intermetallic YTaFe₄ in F4̄3m was studied in r2SCAN, where its field gradient Vzz (Y) equals 0.00 ×10²¹ V/m², its field gradient Vzz (Ta) equals 0.00 ×10²¹ V/m², its field gradient Vzz (Fe) equals -6.10 ×10²¹ V/m² and its field gradient's asymmetry (Fe) equals 0.00.

Within r2SCAN, Mg₂Ir₅PtB₂ (magnesium iridium platinum boride) in P4/mbm is found to have a field gradient Vzz (Mg) of -0.27 ×10²¹ V/m², a field gradient's asymmetry (Mg) of 0.81, a quadrupole coupling size (Mg) of 1.28 MHz, a highest NQR line (Mg) of 0.349 MHz and a field gradient Vzz (B) of 0.49 ×10²¹ V/m².

K5PaO5 in C2/m was studied in r2SCAN, where its energy above hull equals 0.0 meV/atom, its cohesive energy equals 4.54 eV/atom, its density equals 3.95 g/cm³ and its formation energy with spin-orbit coupling equals -2.287 eV/atom.

Within GLLB-SC, Ca₂ScAgS₄ (calcium scandium silver sulfide) in P2/m (uniaxial [100] strain of +1.2%) (remark: doubtful) is found to have a mean electron effective mass of 0.64 m_e.

PtSn4-type IrSn₄ (uniaxial [001] strain of -1%) was studied in PET-OMat-S (machine-learned potential), where its volume equals 23.6 Å³/atom. Experimentally, unstrained IrSn4 (I41/acd) has a volume of 22.66 Å³/atom (diffraction).

Within TM, MgTiN2 in I41/amd is found to have a density of states within about 0.2 eV of the Fermi level of 0.020 states/eV per atom.

Within r2SCAN+rVV10, La6PtS5 in C2/m is found to have a states at the Fermi level of 0.42 per eV per atom.

Within RPA, on RPBE's structures, the (001) surface of HfIr5Ga2 in P4/mmm is found to have an adsorption energy of CO in the RPA of -0.71 eV.